Computed values

Within DFT-r2SCAN, Mg3Nb6O11 (space group P-3m1) is found to have a percent change in lattice parameter a per 1% change in volume of 0.33 and a percent c-axis strain at 1% volumetric strain of 0.35.
Nd1 O1 P1 Zn1 (space group R-3m) was studied in DFT-r2SCAN (remark: 4f levels left out), where its calculated direct band gap equals 1.57 eV.
Within DFT-PBEsol, Ti3WN2 (space group Imma) is found to have a volume of 12 A^3/atom.
N substituting for O in forsterite (Mg2SiO4) (space group Pnma) (site 4c at 0.41 0.25 0.27) was studied in r²SCAN with HSE06 band edges, where its emission linewidth at 300 K for electron capture by the 0 charge state equals 0.78 eV.
a Rh(100)/Ca4Al6O13(100) stack was studied in r²SCAN+rVV10, where its minimum interfacial distance equals 2.07 Å and its interfacial dipole shift equals 1.24 eV.
Within DFT-HSE06, Cd2 Cs2 Po2 S1 (space group C2/m) (+3% uniaxial strain along [001], other dimensions held) is found to have a lowest zone-centre optic mode frequency (negative when imaginary) of 30.14 cm⁻¹.
Ir1 La1 Sn2 (space group Cmcm) was studied in DFT-r2SCAN, where its R at λ = 450 nm equals 39 %, its R at λ = 550 nm equals 45 %, its R at λ = 633 nm equals 48 % and its R at λ = 650 nm equals 47 %.
Within DFT-r2SCAN, LaMg2AuIn (space group I4mm) is found to have an interband imaginary permittivity ε″ at 0.5 eV of 70, an interband imaginary permittivity ε″ at 0.75 eV of 44, an interband imaginary permittivity ε″ at 1 eV of 26, an interband imaginary permittivity ε″ at 1.25 eV of 24, an interband imaginary permittivity ε″ at 1.5 eV of 20 and an interband imaginary permittivity ε″ at 2 eV of 15.
Within DFT-r2SCAN, hcp Re (space group P63/mmc) (remark: metallic, and in good metals electrons carry most of the heat) is found to have a κe (Wiedemann–Franz, 300 K) of 49 W/(m·K), a bulk-to-shear modulus ratio of 2.14, a longitudinal acoustic velocity of 5.48 km s⁻¹, a transverse sound velocity of 2.94 km s⁻¹, a Debye-averaged speed of sound of 3.28 km s⁻¹, a Debye temperature (ΘD) of 399 K and a κL,min of 1.1 W/(m·K). Experimentally, it has a longitudinal speed of sound of 5.33 km/s (ultrasonic), a transverse speed of sound of 2.89 km/s (polycrystal) and a Debye temperature of 415 K (hcp).
Within DFT-r2SCAN, Zn3S2Se (space group Immm) is found to have a calculated VBM–CBM gap of 0.0 eV.
Within DFT-PBEsol, N2 Si1 Zn1 (space group R-3m) is found to have a ΔHf of -0.5 eV per atom.
A neutral vacant Ti site (3-fold site) in N2 Si1 Ti3 (space group P6_3/mmc) (48-atom cell) was studied in DFT-PBEsol, where its near-Fermi-level density of states (DOS, window half-width ≈ 0.4 eV) equals 0.394 states/eV per atom.
Ba2PtIn2 (space group C2/m) was studied in DFT-r2SCAN, where its worst-axis resistivity scaling figure of merit ρ0 × λ equals 61.9 ×10⁻¹⁶ Ω m².
Within DFT-r2SCAN, the (120) surface of Nb9O21(PO4) (space group I-4) (ending in O over O, O, O and O) is found to have a specific surface energy of 1.2 J m⁻².
Within DFT-r2SCAN, Pb3Ga3Ge2SbO14 (space group P321) is found to have a high-frequency dielectric constant ε∞ of 4.12, a refractive index (RI) of 2.03, a birefringence magnitude of 0.013, a reflectance R (hν < Eg) of 0.115, an electronic polarizability of 38.7 Å³ per formula unit and a maximum polar LO phonon wavenumber of 823 cm⁻¹.
Within r²SCAN+SOC, F substituting for C in Nb2GaC MAX phase (1 in 8) is found to have a near-Fermi-level density of states (DOS, window half-width ≈ 0.4 eV) of 0.375 states/eV per atom.